MgSO₄ (Pmn2₁, No. 31); r2SCAN; volume: 11 Å³ per atom; vs experimental value: MgSO4 (Pnma): volume = 11.35 Å³/atom (293 K, diffraction)
NbCrBa₂O₆ (Fm-3m, No. 225); HSE06 (remark: not the ground state); Poisson's ratio (Hill average): 0.236; longitudinal speed of sound in a polycrystal: 6.973 km/s; transverse speed of sound in a polycrystal: 4.100 km/s; elastic Debye temperature: 576.4 K
Pb₄Mg₂S₅Se (Pmm2, No. 25); PBEsol (remark: doubtful); mean electronic relative permittivity: 12.42; long-wavelength refractive index (mean over directions): 3.524
LaAg2Ga (Amm2); r2SCAN; interband ε2 (3 eV): 9.5; interband ε2 (5 eV): 6.3